Within r2SCAN meta-GGA, the (111) surface of Y2NiCu [Pm-3m] (no spin) is found to have a surface formation energy of 1.27 J m⁻².

trirutile LiFe2F6 [P42nm] was studied in r²SCAN+U fit to orders, Monte Carlo, where its T_N from exchange constants fitted to spin-configuration energies equals 97 K. As measured, it has a Néel temperature of 105 K (by neutron diffraction, on a powder).